DFT results

With r2SCAN, we obtain for VW in #221 a volume of 14.4 Å³/atom.
Calculations on Hg₃La₂Sr in #123 with LDA yield a volume of 28.0 Å³/atom.
Calculations on Hg₃Mg₃S₄Te₂ in #156 with PBEsol yield a volume of 27.2 Å³/atom.
Calculations on Al₄CaPt in #51 with r2SCAN yield a volume of 18.7 Å³/atom.
Calculations on As₄Ca₃Cu₂Fe₂ in #13 with r2SCAN yield a volume of 19.8 Å³/atom.
Calculations on MnCoGa2 in P4/mmm with r2SCAN yield a volume of 13.1 Å³/atom. When MnCoGa2 (Fm-3m) is measured, the volume is 12.47 Å³/atom (diffraction).
With LDA, we obtain for NiAs-type PtSn in #194 a volume of 19.6 Å³/atom. Experiment gives it a volume of 19.78 Å³/atom (diffraction).
Calculations on HgPb₃Sn₂Te₆ in #12 with PBEsol yield a volume of 31.5 Å³/atom.